First-principles data

When Cs3VBr7 (space group P4/mbm) is calculated with r2SCAN+U+rVV10, the magnetisation is 0.029 T.
We ran r2SCAN+rVV10 on Cs2NaInI6 (space group Fm-3m) and found that its electrons per atom (filled shells, Cs 5p) is 6.0, its band centre from the valence band top (filled shells, Cs 5p) is -7.46 eV, its electrons per atom (filled shells, In 5s) is 1.0, its band centre from the valence band top (filled shells, In 5s) is -5.81 eV, its electrons per atom (filled shells, In 5p) is 1.7 and its electrons per atom (filled shells, I 5p) is 5.5.
When Bi<sub>3</sub>GaS<sub>6</sub> (space group Cmc2<sub>1</sub>) is calculated with r2SCAN and r2SCAN+rVV10 (remark: signs depend on the cell's orientation), the electrons' part of the Pockels coefficient (r42) is -0.99 pm/V, the electrons' part of the Pockels coefficient (r23) is -1.02 pm/V, the electrons' part of the Pockels coefficient (r33) is 1.27 pm/V, the electrons' part of the Pockels coefficient (r51) is -0.84 pm/V and the electrons' part of the Pockels coefficient (r13) is -0.82 pm/V.
We ran r2SCAN shifted to the HSE06 gap with spin–orbit coupling on LiBiAs<sub>2</sub>O<sub>7</sub> (space group C2) and found that its onset of direct absorption at 1 per μm is 4.02 eV, its calculated onset above band gap is 0.04 eV, its onset of direct absorption at 10 per μm is 4.30 eV, its direct absorption at 589 nm is 0.00 per μm and its efficiency of an ideal solar cell 0.5 μm thick by direct absorption is 0.0 %.
When shandite Co<sub>3</sub>InSnS<sub>2</sub> is calculated with perturbation theory (r2SCAN), the electronic permittivity, as AMSET was given it is 30.4.
When F-43m AlP(100) on Pnnm CaCl2(010) is calculated with r2SCAN+rVV10, the work of separation is 0.967 J/m², the shortest distance across is 2.20 Å and the interface dipole is 0.571 eV.
We ran Boltzmann equation in PET-MAD, on a structure that the potential relaxed and DFT didn't on chalcopyrite silver gallium selenide (temperature: 300) and found that its mean lattice thermal conductivity at 300 K by the Boltzmann equation in a learned potential is 0.91 W/(m K), its lattice thermal conductivity in its best direction at 300 K by the Boltzmann equation in a learned potential is 0.94 W/(m K), its lattice thermal conductivity in its worst direction at 300 K by the Boltzmann equation in a learned potential is 0.83 W/(m K), its ratio of the best direction's lattice thermal conductivity to the worst's at 300 K by the Boltzmann equation in a learned potential is 1.13, its mean lattice thermal conductivity with one isotope of each element at 300 K by the Boltzmann equation in a learned potential is 0.91 W/(m K) and its mean width of the phonons, as a share of their frequency, at 300 K by the Boltzmann equation in a learned potential is 4.36 %. When AgGaSe2 (I-42d) is measured, the thermal conductivity is 1.2 W/(m K) (295 K).
When O<sub>i</sub> diffusion in zinc-blende ZnTe (q = 0) is calculated with CCSD(T) embedded in RPA+ (remark: this method missed its lab check), the migration barrier (in all three dimensions) is 1.00 eV.